DFT results

Compound; Space group; Theory; Result; measured
Ag7IrF12; P-1, No. 2; r²SCAN; "shear modulus 8.6 GPa; Young's modulus (Y) 24.2 GPa; lateral contraction ratio ν 0.41; mass density 6.97 g/cc; B 44.3 GPa; universal elastic anisotropy (AU) 1.0"; -
B2 AuZn; Pm-3m; r²SCAN; "shear modulus 22.8 GPa; Young's modulus (Y) 64.7 GPa; lateral contraction ratio ν 0.42; mass density 14 g/cc; B 137 GPa; universal elastic anisotropy (AU) 9.7"; bulk modulus = 138.4 GPa (single crystal, from measured elastic constants)
CoMn5(PO4)6; P1, No. 1; r²SCAN+U; "shear modulus 45.8 GPa; Young's modulus (Y) 124 GPa; lateral contraction ratio ν 0.35; mass density 3.50 g/cc; B 138 GPa; universal elastic anisotropy (AU) 1.6"; -
ordered Ni3Ge0.75Si0.25; P4/mmm, No. 123; r²SCAN; "shear modulus 100 GPa; Young's modulus (Y) 261 GPa; lateral contraction ratio ν 0.30; mass density 9.08 g/cc; B 221 GPa; universal elastic anisotropy (AU) 0.42"; -
TaPd12In3; P4/mmm, No. 123; r²SCAN; "shear modulus 63.8 GPa; Young's modulus (Y) 170 GPa; lateral contraction ratio ν 0.33; mass density 11.8 g/cc; B 171 GPa; universal elastic anisotropy (AU) 0.62"; -
CuIrO4; I41md, No. 109; r²SCAN; "shear modulus 82.4 GPa; Young's modulus (Y) 220 GPa; lateral contraction ratio ν 0.33; mass density 8.71 g/cc; B 216 GPa; universal elastic anisotropy (AU) 2.8"; -
Li3Hf5Co3Ni2Ge5; C2, No. 5; r²SCAN+rVV10; "shear modulus 93 GPa; Young's modulus (Y) 232 GPa"; -
ScNbN2; P63/mmc, No. 194; r²SCAN+rVV10; "shear modulus 207 GPa; Young's modulus (Y) 500 GPa"; -
Mn2FeGa; P4/mmm, No. 123; r²SCAN; "shear modulus 60.4 GPa; Young's modulus (Y) 150 GPa; lateral contraction ratio ν 0.24; mass density 7.35 g/cc; B 97.7 GPa; universal elastic anisotropy (AU) 2.3"; -
ordered Ba0.75Sr0.25Al2; R3m, No. 160; r²SCAN; "shear modulus 34.8 GPa; Young's modulus (Y) 83.2 GPa; lateral contraction ratio ν 0.20; mass density 3.94 g/cc; B 45.7 GPa; universal elastic anisotropy (AU) 0.00"; -
MgRh2Ir; Imm2, No. 44; r²SCAN; "shear modulus 105 GPa; Young's modulus (Y) 273 GPa; lateral contraction ratio ν 0.30; mass density 12.3 g/cc; B 224 GPa; universal elastic anisotropy (AU) 0.21"; -
Ni2FeV3(PO4)6; P1, No. 1; r²SCAN+U; "shear modulus 58.1 GPa; Young's modulus (Y) 154 GPa; lateral contraction ratio ν 0.33; mass density 3.50 g/cc; B 148 GPa; universal elastic anisotropy (AU) 0.36"; -